DFT results

La4PtAg [F-43m] by r²SCAN => G-modulus 13.0 GPa, tensile modulus 35.7 GPa, Poisson's ratio ν 0.37, calculated density 7.83 g/cm3, bulk modulus of elasticity 46.9 GPa, AU 0.14
Ba2SrWO6 [Fm-3m] by r²SCAN => G-modulus 45.8 GPa, tensile modulus 121 GPa, Poisson's ratio ν 0.33, calculated density 6.68 g/cm3, bulk modulus of elasticity 116 GPa, AU 2.3
Ca2LaGe4 [Immm] by r²SCAN => G-modulus 38.7 GPa, tensile modulus 95.0 GPa, Poisson's ratio ν 0.23, calculated density 5.00 g/cm3, bulk modulus of elasticity 57.7 GPa, AU 0.29
SrCa5Te6 [C2/m] by r2SCAN+rVV10 => G-modulus 26.5 GPa, tensile modulus 65.3 GPa, Poisson's ratio ν 0.23, calculated density 4.45 g/cm3, bulk modulus of elasticity 40.7 GPa, AU 0.65
V12Rh3Ga [Pmmm] by r²SCAN => G-modulus 106 GPa, tensile modulus 275 GPa, Poisson's ratio ν 0.29, calculated density 7.69 g/cm3, bulk modulus of elasticity 221 GPa, AU 0.25
Ni6SbAs [P4/mmm] by r²SCAN => G-modulus 64.5 GPa, tensile modulus 173 GPa, Poisson's ratio ν 0.34, calculated density 9.54 g/cm3, bulk modulus of elasticity 176 GPa, AU 0.08
Mg5Pt [P-62m] by r²SCAN => G-modulus 26.2 GPa, tensile modulus 69.2 GPa, Poisson's ratio ν 0.32, calculated density 4.64 g/cm3, bulk modulus of elasticity 63.4 GPa, AU 0.96
U [Cmcm] by r²SCAN => G-modulus 122 GPa, tensile modulus 292 GPa, Poisson's ratio ν 0.20, calculated density 20.2 g/cm3, bulk modulus of elasticity 157 GPa, AU 0.75; vs measured: shear modulus 82.77 GPa (averaged experimental value referred to 0 K), Young's modulus 202.6 GPa (single crystal, 300 K, isotropic average of measured single-crystal elastic constants), Poisson's ratio 0.24 (alpha, polycrystal, 297 K), density 19.1 g/cm³ (nominal density), bulk modulus 121 GPa (polycrystal, 298 K, as cast)
Fe4Co3Ni [P4/mmm] by r²SCAN => G-modulus 85 GPa, tensile modulus 223 GPa
Sn2TeSe3 [Pm] by r2SCAN+rVV10 => G-modulus 17.9 GPa, tensile modulus 44.8 GPa, Poisson's ratio ν 0.26, calculated density 5.96 g/cm3, bulk modulus of elasticity 23.5 GPa, AU 3.7
Ta2Mo2C3 [C2/m] by r²SCAN => G-modulus 143 GPa, tensile modulus 360 GPa, Poisson's ratio ν 0.26, calculated density 11.7 g/cm3, bulk modulus of elasticity 240 GPa, AU 0.72
SrAuSn [Pnma] by r²SCAN => G-modulus 31.6 GPa, tensile modulus 79.8 GPa, Poisson's ratio ν 0.26, calculated density 8.43 g/cm3, bulk modulus of elasticity 53.0 GPa, AU 0.31
Sc2GaS4 [Fd-3m] by r²SCAN => G-modulus 36.0 GPa, tensile modulus 93.3 GPa, Poisson's ratio ν 0.29, calculated density 3.33 g/cm3, bulk modulus of elasticity 75.7 GPa, AU 0.01
Ba3FeO4 [R-3c] by r2SCAN+U => G-modulus 34.7 GPa, tensile modulus 90.3 GPa, Poisson's ratio ν 0.30, calculated density 5.86 g/cm3, bulk modulus of elasticity 74.7 GPa, AU 0.39
KLiY2Ge2S6 [P21/m] by r2SCAN+rVV10 => G-modulus 19 GPa, tensile modulus 46 GPa
LaRuSiN [P4/nmm] by r²SCAN => G-modulus 67.4 GPa, tensile modulus 177 GPa, Poisson's ratio ν 0.31, calculated density 7.04 g/cm3, bulk modulus of elasticity 156 GPa, AU 0.22
Hf6Ge4Si4SbTe [Pmm2] by r²SCAN => G-modulus 78 GPa, tensile modulus 193 GPa
Sc4AsS3 [I4/mmm] by r²SCAN => G-modulus 62 GPa, tensile modulus 154 GPa
ZrCo3B2 [P6/mmm] by r²SCAN => G-modulus 145 GPa, tensile modulus 367 GPa, Poisson's ratio ν 0.27, calculated density 7.90 g/cm3, bulk modulus of elasticity 263 GPa, AU 0.73
Ag2GeTeS2 [Imm2] by r2SCAN+rVV10 => G-modulus 12.4 GPa, tensile modulus 34.7 GPa, Poisson's ratio ν 0.40, calculated density 5.35 g/cm3, bulk modulus of elasticity 56.4 GPa, AU 1.5
Mn2Fe3W(PO4)6 [R3] by r2SCAN+U => G-modulus 56.0 GPa, tensile modulus 148 GPa, Poisson's ratio ν 0.32, calculated density 3.81 g/cm3, bulk modulus of elasticity 138 GPa, AU 0.13
strontium thioaluminate (SrAl2S4) [Cccm] by r²SCAN => G-modulus 25.2 GPa, tensile modulus 62.5 GPa, Poisson's ratio ν 0.24, calculated density 2.70 g/cm3, bulk modulus of elasticity 38.5 GPa, AU 0.59
SrCuAs2O7 [P21/c] by r²SCAN => G-modulus 33.1 GPa, tensile modulus 84.6 GPa, Poisson's ratio ν 0.28, calculated density 4.60 g/cm3, bulk modulus of elasticity 62.8 GPa, AU 0.59
BaAl4S7 [Pmn21] by r²SCAN => G-modulus 21 GPa, tensile modulus 52 GPa
BaMg4In2 [R-3m] by r²SCAN => G-modulus 17.9 GPa, tensile modulus 45.9 GPa, Poisson's ratio ν 0.28, calculated density 3.91 g/cm3, bulk modulus of elasticity 34.5 GPa, AU 2.8
HgCd2ZnTe4 [P-4m2] by r2SCAN+rVV10 => G-modulus 15 GPa, tensile modulus 42 GPa
TmTl [Pm-3m] by r²SCAN => G-modulus 18.8 GPa, tensile modulus 51.2 GPa, Poisson's ratio ν 0.36, calculated density 12 g/cm3, bulk modulus of elasticity 63.1 GPa, AU 3.0
Mn3P [I-4] by r²SCAN => G-modulus 62 GPa, tensile modulus 147 GPa
SrSi6N8 [Imm2] by r²SCAN => G-modulus 109 GPa, tensile modulus 268 GPa
BaAgAuSnSe4 [C2] by r2SCAN+rVV10 => G-modulus 12.4 GPa, tensile modulus 33.2 GPa, Poisson's ratio ν 0.34, calculated density 6.41 g/cm3, bulk modulus of elasticity 32.1 GPa, AU 1.1
YZrGa3 [Immm] by r²SCAN => G-modulus 62 GPa, tensile modulus 152 GPa
Ba2Ag3InAl4 [P-4m2] by r²SCAN => G-modulus 26.9 GPa, tensile modulus 69.3 GPa, Poisson's ratio ν 0.29, calculated density 5.62 g/cm3, bulk modulus of elasticity 54.9 GPa, AU 0.80